DFT results

| Formula | Symmetry | Functional | Remark | Result | measured |
|---|---|---|---|---|---|
| In2AlHTe4 | No. 8 | DFT-r2SCAN | - | density ρ 4.58 g/cc; E_hull (compound itself excluded from the hull) 64 meV per atom; energy of cohesion 2.85 eV per atom | - |
| Heusler MgPd2In | - | DFT-r2SCAN | - | heat of formation -0.7 eV per atom | - |
| A15 Nb3Ga | - | DFT-PBE | - | atomic volume 17 Å3/atom | volume = 17.21 Å³/atom (diffraction) |
| Rb3Mn2P2F | No. 139 | DFT-r2SCAN | - | density ρ 3.69 g/cc; E_hull (compound itself excluded from the hull) 16 meV per atom; energy of cohesion 3.23 eV per atom | - |
| Lu2ReO4F5 | C2/c | DFT-r2SCAN | - | magnetic moment 0.0 Bohr magnetons per atom | - |
| Hf7Ge3O20 | No. 5 | DFT-r2SCAN | - | density ρ 9.14 g/cc; E_hull (compound itself excluded from the hull) 32 meV per atom | - |
| Ti2ZrC3 | I4/mmm | DFT-PBEsol | - | density ρ 5.634 g/cc; average nearest-neighbor distance 2.137 Å; lattice constant a 3.148 Å; c-axis length 13.26 Å; ⟨dNN⟩ (Ti site, 6-fold coordination) 2.209 Å | - |
| ZrReSi | No. 189 | DFT-PBE | - | heat of formation -0.8 eV per atom | - |
| Cu2SnS3 | P1 | r2SCAN+rVV10 | - | density ρ 4.79 g/cc; E_hull (compound itself excluded from the hull) 29 meV per atom; energy of cohesion 3.91 eV per atom | density = 4.75 g/cm³ (mohite, calculated from cell, X-ray) |
| ZnCdS2 | No. 115 | DFT-PBEsol | - | G_VRH 24.50 GPa; VRH-averaged elastic modulus E 65.80 GPa; highest zone-center phonon frequency of the computed cell 306.0 cm⁻¹; mixing energy relative to ZnS and CdS in the F-43m structure 16.10 meV per atom; Poisson's ratio from the Hill-averaged bulk and shear moduli 0.343; longitudinal acoustic velocity (polycrystalline average) 4.721 km s⁻¹ | - |
| BaNiSiO4 | No. 33 | r2SCAN+U | - | maximum local moment m_max 1.67 μ_B; magnetic polarization J 0.00 T; energy gain of the FM state over the most stable alternative spin configuration -9 meV per magnetic atom | - |
| AgCeNSe | No. 129 | DFT-r2SCAN | - | heat of formation -1.3 eV per atom | - |
| lanthanum nickel borocarbide | No. 139 | DFT-PBEsol | - | N(E) within ~0.2 eV of EF 0.374 states/eV per atom; ħω_p (directional average) 4.679 eV; ħω_p,ab 5.006 eV; unscreened plasma frequency along c 3.942 eV; orientation-averaged ρλ product 11.70 10⁻¹⁶ Ω m²; ρλ perpendicular to the c-axis 9.877 10⁻¹⁶ Ω m² | - |
| AgInGeS4 | No. 82 | r2SCAN, of the electrons alone | - | optical index n 2.467; double refraction 0.018 | - |
| Zr3CN2 | I4/mmm | PET-OMat-S (machine-learned potential) | - | lowest ω_opt(Γ) (< 0 if imaginary) 171.1 cm⁻¹ | - |
| CdBr2 | P63mc | an independent-particle absorption spectrum (r2SCAN+rVV10, shifted to HSE06's gap) | - | birefringence at a wavelength of 589 nm 0.031; real refractive index (589 nm) 2.05; theoretical optical absorption edge minus bandgap 0.19 eV | CdBr2 (R-3m): refractive index = 2.027 (at 589 nm, middle principal value) |
| AlBNAs | No. 160 | PET-OMAD-S+D3(BJ) (machine-learned potential) | - | atomic volume 12 Å3/atom | - |
| RbReN3Cl5 | No. 139 | r2SCAN+rVV10 | the magnetic order is undecided | maximum local moment m_max 0.90 μ_B; magnetic polarization J 0.00 T | - |
| Li2MnAs | F-43m | DFT-PBE | - | atomic volume 14 Å3/atom | - |
| NaBa2ReO6 | Fm-3m | evGW0 | - | theoretical energy gap 3.9 eV | - |
| Sc2Ru2Rh4C | No. 139 | r2SCAN, from the optical spectrum | - | conduction-electron plasma energy 5.24 eV | - |
| antimonyl chloride | No. 11 | r2SCAN+D4 | - | atomic volume 22 Å3/atom | SbOCl (P21/c): volume = 22.66 Å³/atom (diffraction) |
| CsAuCl2 | P4/mmm | r2SCAN+rVV10 | - | heat of formation -1.3 eV per atom | - |
| LiNiCuGe | No. 216 | DFT-r2SCAN | - | density ρ 7.17 g/cc; E_hull (compound itself excluded from the hull) 55 meV per atom; energy of cohesion 3.73 eV per atom; total DOS at the Fermi energy 0.39 per eV per atom | - |